Computed values

crystal; symmetry; system; measured; functional; result
Ba; Fm-3m; -; -; r²SCAN; "density of states within about 0.2 eV of the Fermi level 1.590 states/eV per atom; mean Fermi velocity 2.831 10⁵ m/s"
Li3Si; Pm-3m; -; -; AM05; "density of states within about 0.2 eV of the Fermi level 0.517 states/eV per atom; mean Fermi velocity 6.518 10⁵ m/s"
MoVC2; R-3m; -; -; optB88-vdW; "density of states within about 0.2 eV of the Fermi level 0.589 states/eV per atom; mean Fermi velocity 4.944 10⁵ m/s"
CTiW; P3m1, #156; -; -; GGA-PBEsol; "density of states within about 0.2 eV of the Fermi level 0.344 states/eV per atom; mean Fermi velocity 2.223 10⁵ m/s; shear modulus (Hill average) 125.1 GPa; Young's modulus (Hill average) 322.9 GPa; elastic constant C11 475.1 GPa; elastic constant C12 171.3 GPa"
Ta2W; P-3m1, #164; -; -; r²SCAN; "density of states within about 0.2 eV of the Fermi level 0.924 states/eV per atom; mean Fermi velocity 4.760 10⁵ m/s; Drude plasma energy (mean over directions) 6.816 eV; Drude plasma energy (in the basal plane) 6.947 eV; Drude plasma energy (along c) 6.547 eV; resistivity times mean free path, ρλ (mean over directions) 6.483 10⁻¹⁶ Ω m²"
hcp titanium; -; (0001) in-plane biaxial strain of +1.5%; unstrained Ti (P63/mmc): plasma energy = 2.52 eV (Drude fit by eye to infrared optical constants); r²SCAN; "density of states within about 0.2 eV of the Fermi level 0.913 states/eV per atom; mean Fermi velocity 3.169 10⁵ m/s; Drude plasma energy (mean over directions) 3.956 eV; Drude plasma energy (in the basal plane) 3.964 eV; Drude plasma energy (along c) 3.940 eV; resistivity times mean free path, ρλ (mean over directions) 11.85 10⁻¹⁶ Ω m²"
ruthenia; P4_2/mnm, #136; uniaxially strained by +1% along [110], zero transverse strain; -; GGA-PBE; "density of states within about 0.2 eV of the Fermi level 0.613 states/eV per atom; energy relative to the unstrained cell 1.408 meV/atom; uniaxial stress, positive in tension 4.673 GPa"
3R-CaSi2; R-3m; -2.4% uniaxial strain along [11-20]; -; GGA-PBEsol; "density of states within about 0.2 eV of the Fermi level 0.245 states/eV per atom; mean Fermi velocity 4.111 10⁵ m/s; Drude plasma energy (mean over directions) 2.494 eV; resistivity times mean free path, ρλ (mean over directions) 37.86 10⁻¹⁶ Ω m²; energy relative to the unstrained cell 4.782 meV/atom; uniaxial stress, positive in tension -3.030 GPa"
PtClBr; -; sheet, two layers, parallel, Br over Br; -; PW91; density of states within about 0.2 eV of the Fermi level 1.859 states/eV per atom
niobium diboride; P6/mmm, #191; lattice fixed to that of MoB2; -; r²SCAN; "density of states within about 0.2 eV of the Fermi level 0.310 states/eV per atom; mean Fermi velocity 9.047 10⁵ m/s"
rock-salt titanium(III) nitride; -; 1.5 GPa; TiN (Fm-3m) at ambient pressure: plasma energy = 7 eV; PW91; "density of states within about 0.2 eV of the Fermi level 0.428 states/eV per atom; mean Fermi velocity 6.937 10⁵ m/s; Drude plasma energy (mean over directions) 7.655 eV; resistivity times mean free path, ρλ (mean over directions) 6.040 10⁻¹⁶ Ω m²"
C3NbTa2(10-11) surface; P-62m, #189; 7.5 Å slab; -; optB88-vdW; density of states within about 0.2 eV of the Fermi level 0.349 states/eV per atom